DFT results

MgAl2Se4 (space group Fd-3m) / r²SCAN+rVV10 / E_f: -1.12 eV atom⁻¹
scheelite-type BaMoO4 (space group I41/a) / DFT-LDA / E_f: -2.88 eV atom⁻¹ [experiment: formation enthalpy = -370 kcal/mol (298 K)]
delafossite AgCrO2 (space group R-3m) / DFT (PBE) (remark: not the ground state) / unit-cell edge length a: 3.017 Å / lattice parameter c: 18.74 Å / density: 6.472 g/cc / average nearest-neighbor distance ⟨dNN⟩: 2.036 Å [experiment: a = 2.984 Å (delafossite, quoted from earlier experiment), density = 6850 kg/m³]
B4P3N (space group P-43m) / GFN1-xTB (tight binding) / calculated Vickers hardness (empirical relation): 24.13 GPa / longitudinal wave speed cL in a polycrystal: 11.64 km s⁻¹ / polycrystalline transverse sound velocity: 7.281 km s⁻¹ / Debye characteristic temperature from elastic data: 1096 K
NaNCO (space group R3m) / DFT (PBEsol) / volume: 14.3 Å3/atom [experiment: volume = 13.93 Å³/atom (diffraction)]
YBiO2Br2 (space group P4/nmm) / hybrid DFT (HSE06) / theoretical minimum direct band gap: 3.43 eV
MnFe3B (space group Pbcm) / DFT (r2SCAN) / density: 7.20 g/cc / energy above the convex hull of competing phases: 102 meV/atom / cohesive energy: 4.77 eV atom⁻¹ / electronic DOS g(EF): 0.45 per eV per atom
UCoP2 (space group P4/nmm) / DFT (r2SCAN) / E_f: -0.88 eV atom⁻¹
cubic ReO3, -2.25% [110] uniaxial strain / DFT (PBEsol) / density: 7.444 g/cc / average nearest-neighbor distance ⟨dNN⟩: 1.869 Å / shortest O–X distance (X in the first shell): 1.867 Å / longest O–neighbour distance in the first coordination sphere: 1.875 Å / mean transverse strain ε_trans: 0.792 % [experiment: unstrained ReO3 (Pm-3m): density = 7.4 g/cm³]
PtO2 (space group Pnma) / DFT (r2SCAN) / volume: 11.3 Å3/atom
Li2AgBr2Cl (space group P-3m1) / DFT (r2SCAN) / net magnetization: 0.00 Bohr magnetons per atom
ordered W0.5Mo0.5SeS (space group P-6m2), m/n superlattice, m = 2, n = 2 / B3LYP / theoretical band gap: 1.66 eV [experiment: W0.5Mo0.5SeS (alloy, P63/mmc): optical gap = 1.74 eV (nanostructure, UV-Vis absorbance)]